DFT results

1. weberite-type Y3TaO7 (C2221): r2SCAN, quasi-harmonic to first order, at constant pressure, with the electrons' part, if any heat capacity at constant pressure at 300 K by r2SCAN 218 J/(mol K)
2. CaNb2O6 (Pbcn): DFT-r2SCAN volume at 300 K 12.72 Å³/atom, density at 300 K 4.67 g/cm³, static bulk modulus 100 GPa, bulk modulus at 0 K 97 GPa, bulk modulus at 300 K 95 GPa, heat capacity at constant pressure at 300 K 171.9 J/(mol K); vs observed: volume = 12.41 Å³/atom (diffraction), density = 4.72 g/cm³, heat capacity = 171.8 J/(mol K) (298.15 K)